DFT results

[DFT (r2SCAN)] ilmenite NaSbO3 in R-3, at 600 K: lattice thermal conductivity (a) = 5.5 W/(m K), lattice thermal conductivity (b) = 5.5 W/(m K), lattice thermal conductivity (c) = 1.6 W/(m K)
[DFT (r2SCAN)] olivine-type Mg₂SiSe₄, calculated at 600 K: lattice thermal conductivity (a) = 1.1 W/(m K), lattice thermal conductivity (b) = 1.3 W/(m K), lattice thermal conductivity (c) = 2.0 W/(m K)
[DFT (r2SCAN)] four-layer hexagonal BaRuO₃, calculated at 600 K: lattice thermal conductivity (a) = 1.8 W/(m K), lattice thermal conductivity (b) = 1.8 W/(m K), lattice thermal conductivity (c) = 1.5 W/(m K)
[DFT (r2SCAN)] monoclinic AgHfSi₂O₇ in C2, calculated at 300 K: lattice thermal conductivity = 2.2 W/(m K), isotopically pure lattice thermal conductivity = 2.2 W/(m K), lattice thermal conductivity in 100 nm grains = 1.9 W/(m K), lattice thermal diffusivity = 0.96 mm²/s, isochoric heat capacity = 2.34 MJ/(m³ K), heat capacity weighted anharmonic linewidth percent of frequency = 4.5
[DFT (r2SCAN)] SbO2F in Cc, at 300 K: lattice thermal conductivity = 13 W/(m K), isotopically pure lattice thermal conductivity = 13 W/(m K), lattice thermal conductivity in 100 nm grains = 8.4 W/(m K), lattice thermal diffusivity = 5.2 mm²/s, isochoric heat capacity = 2.52 MJ/(m³ K), heat capacity weighted anharmonic linewidth percent of frequency = 2.0
[DFT (r2SCAN)] D8m W₅Si₃, calculated at 600 K (remark: metallic, and in good metals electrons carry most of the heat; the lattice part leaves out scattering by electrons, so may be too high): lattice thermal conductivity = 6.0 W/(m K), isotopically pure lattice thermal conductivity = 6.1 W/(m K), lattice thermal conductivity in 100 nm grains = 4.3 W/(m K), lattice thermal diffusivity = 2.1 mm²/s, isochoric heat capacity = 2.81 MJ/(m³ K), heat capacity weighted anharmonic linewidth percent of frequency = 1.4
[DFT (r2SCAN)] monoclinic B₄C in Cm, calculated at 300 K: lattice thermal conductivity = 150 W/(m K), isotopically pure lattice thermal conductivity = 180 W/(m K), lattice thermal conductivity in 100 nm grains = 39 W/(m K), lattice thermal diffusivity = 65 mm²/s, isochoric heat capacity = 2.38 MJ/(m³ K), heat capacity weighted anharmonic linewidth percent of frequency = 0.18 [observed: B4C (R-3m): thermal conductivity = 29.6 W/(m K) (polycrystal, 298 K, laser flash)]
[r²SCAN+rVV10] orthorhombic BaY₂Se₄ in Pnma, calculated at 300 K: lattice thermal conductivity = 2.6 W/(m K), isotopically pure lattice thermal conductivity = 2.7 W/(m K), lattice thermal conductivity in 100 nm grains = 2.0 W/(m K), lattice thermal diffusivity = 1.9 mm²/s, isochoric heat capacity = 1.39 MJ/(m³ K), heat capacity weighted anharmonic linewidth percent of frequency = 1.1
[DFT (r2SCAN)] CaSeO3 in P21/c, at 300 K: lattice thermal conductivity (a) = 2.2 W/(m K), lattice thermal conductivity (b) = 3.4 W/(m K), lattice thermal conductivity (c) = 3.1 W/(m K)
[DFT (r2SCAN)] rhombohedral perovskite BiAlO₃, calculated at 300 K: lattice thermal conductivity (a) = 4.6 W/(m K), lattice thermal conductivity (b) = 4.6 W/(m K), lattice thermal conductivity (c) = 5.1 W/(m K)
[DFT (r2SCAN)] rhombohedral KBa₃NbO₆ in R3̄c, calculated at 300 K: lattice thermal conductivity (a) = 2.7 W/(m K), lattice thermal conductivity (b) = 2.7 W/(m K), lattice thermal conductivity (c) = 2.9 W/(m K)
[DFT (r2SCAN)] orthorhombic La₂ScSbO₇ in Imma, calculated at 600 K: lattice thermal conductivity = 2.0 W/(m K), isotopically pure lattice thermal conductivity = 2.0 W/(m K), lattice thermal conductivity in 100 nm grains = 1.7 W/(m K), lattice thermal diffusivity = 0.70 mm²/s, isochoric heat capacity = 2.80 MJ/(m³ K), heat capacity weighted anharmonic linewidth percent of frequency = 6.1
[DFT (r2SCAN)] tetragonal BaNd₂PdO₅ in P4/mbm, calculated at 600 K: lattice thermal conductivity = 1.7 W/(m K), isotopically pure lattice thermal conductivity = 1.8 W/(m K), lattice thermal conductivity in 100 nm grains = 1.6 W/(m K), lattice thermal diffusivity = 0.67 mm²/s, isochoric heat capacity = 2.62 MJ/(m³ K), heat capacity weighted anharmonic linewidth percent of frequency = 6.4
[DFT (r2SCAN)] MgB12C2 in C2/c, at 300 K: lattice thermal conductivity = 43 W/(m K), isotopically pure lattice thermal conductivity = 49 W/(m K), lattice thermal conductivity in 100 nm grains = 20 W/(m K), lattice thermal diffusivity = 17 mm²/s, isochoric heat capacity = 2.44 MJ/(m³ K), heat capacity weighted anharmonic linewidth percent of frequency = 0.28
[DFT (r2SCAN)] hexagonal Y₃NiAlS₇ in P6₃, calculated at 300 K: lattice thermal conductivity (a) = 1.6 W/(m K), lattice thermal conductivity (b) = 1.6 W/(m K), lattice thermal conductivity (c) = 2.8 W/(m K)
[r²SCAN+rVV10] triclinic NbS₂Br₂ in P1̄, calculated at 300 K: lattice thermal conductivity (a) = 7.5 W/(m K), lattice thermal conductivity (b) = 7.3 W/(m K), lattice thermal conductivity (c) = 2.0 W/(m K)